Computed values

Crystal	Symmetry	System	Functional	Remark	Net magnetic moment [μB per atom]	experiment
L12 CoPt3	-	-	HSE06	-	0.8	saturation moment per atom 0.61 μB
BaLa3Mn4O10	Cc	-	r2SCAN+U	-	0.0	-
orthorhombic Ca2Fe4B4ON	No. 65	-	LDA	-	0.4	-
tetragonal ZnMnGa4Se8	No. 81	-	r2SCAN+rVV10	-	0.0	-
monoclinic Tl2ReCl2Br4	No. 12	-	HISS	not the ground state	0.3	-
tetragonal Mo2CoB2	No. 127	-	r²SCAN	-	0.0	-
monoclinic SrTcBr6	No. 12	-	r2SCAN+rVV10	-	0.0	-
monoclinic FeZn6	No. 12	-	r²SCAN	-	0.3	-
tetragonal Zr4CrFe3	No. 123	-	PBEsol	-	0.2	-
tetragonal NbMo2Ga	No. 131	-	r²SCAN	-	0.0	-
B33 ZrNi	Cmcm	-	r2SCAN+rVV10	-	0.0	-
Pd3Te2	P-421m	-	r²SCAN	-	0.0	-
KNiRhBr6	P312	-	r2SCAN+U+rVV10	-	0.2	-
tetragonal LaNiAl6	No. 123	-	r²SCAN	-	0.0	-
orthorhombic La2Fe2S5	No. 36	-	r²SCAN	-	0.0	-
monoclinic CsCu3Se2	No. 12	-	r2SCAN+rVV10	-	0.0	-
hexagonal Mn4NiC2As	No. 187	+1.6% biaxial strain in the (11-20) plane, other dimensions held	HSE06	-	1.5	-
tetragonal Ti4ZnGa5	No. 83	-	r²SCAN	-	0.0	-
cubic MgZrF6	No. 225	-	r²SCAN	-	0.0	-
orthorhombic HfTiI5Br	No. 38	2 + 2 superlattice	HSEsol	doubtful	0.1	-
AlB2-type CrB2	-	+1% biaxial strain in the (0001) plane	BLYP+SOC	-	0.2	-
Sr2Sn	Pnma	-	HSE06	-	0.0	-
monoclinic Ba2Cu2Se3	No. 8	-	r²SCAN	-	0.0	-
monoclinic NpSi2	No. 15	+1.5% biaxial strain in the (001) plane	PBEsol	-	0.0	-